Within r2SCAN+U, trigonal Ba2V2F11 (P32) is found to have a nearest neighbours (V–F) of 1.76 Å and a nearest neighbours (Ba–F) of 2.52 Å.
Bi4Ge3O12 (I-43d) was studied in hybrid DFT (HSE06), where its calculated least direct gap equals 4.99 eV. Measurements on Bi4Ge3O12 (I-43d) find a band gap of 4.1 eV (eulytite, 298 K, approximate value).
tetragonal RbBe4P3 (P4/mmm) was studied in DFT (r2SCAN), where its calculated least direct gap equals 1.25 eV.
cubic ordered Mg1.75Zn0.25Si (P-43m) was studied in DFT (r2SCAN), where its energy of formation equals -0.15 eV per atom.
Within DFT (r2SCAN), CaMg4Ge2 (P42/mnm) is found to have a plasma frequency of 2.91 eV, a rms Fermi velocity of 4.59 ×10⁵ m/s, a resistivity times mean free path of 29.0 ×10⁻¹⁶ Ω m², a lowest plasma frequency of 2.54 eV, a highest plasma frequency of 3.07 eV and a resistivity times mean free path along best axis of 27.0 ×10⁻¹⁶ Ω m².
orthorhombic La3AgAu3 (Imm2) was studied in DFT (r2SCAN), where its permittivity at 633 nm (ε1) equals -7.5 and its permittivity at 633 nm (ε2) equals 11.
Free carriers (electrons) in tetragonal Ca2MgSbN (P4/mmm) was studied in HSE06 with spin–orbit coupling, where its highest power factor over relaxation time (300 K) equals 2.7 ×10¹⁰ W/(m K² s), its highest power factor over relaxation time (600 K) equals 5.0 ×10¹⁰ W/(m K² s) and its highest power factor over relaxation time (900 K) equals 12 ×10¹⁰ W/(m K² s).
Within BEEF-vdW, tetragonal Mn7PdN2 (P4/mmm) (remark: not the ground state; doubtful) is found to have a net moment of 0.73 μB per atom.
Within DFT (PBEsol), LaAuSn (P63mc) (remark: without LO-TO splitting) is found to have a top optical phonon of 156 cm⁻¹.
Within DFT (r2SCAN), tetragonal Ta5GaGe2 (I4/mcm) is found to have a bulk modulus of 211 GPa.
Within r2SCAN+rVV10, the (10-14) surface of Ba5PrCoHf5O18 (R3) (no spin) is found to have a surface energy of 1.37 J/m².
Within r2SCAN+D4, monoclinic KOH (P21/c) is found to have a volume of 13.4 Å³ per atom. In the lab, KOH (P21/c) shows a volume of 14.04 Å³/atom (diffraction).
Within OFR2, Sn4CSi3 (Amm2) (+1% biaxial strain in the (001) plane) is found to have a calculated band gap of 0.00 eV.
Within DFT (r2SCAN), Ag3In on 4H-SiC(000-1) is found to have an interface energy of 1.82 J/m².
orthorhombic C4H9NSe3 (P212121) was studied in r2SCAN+D3(BJ), where its mean electron mass equals 1.66 electron masses.
Within r2SCAN shifted to the HSE06 gap, rhombohedral SrAm2(PO4)2 (R-3m) is found to have a refractive index at 589 nm (across c) of 2.12 and a refractive index at 589 nm (along c) of 2.00.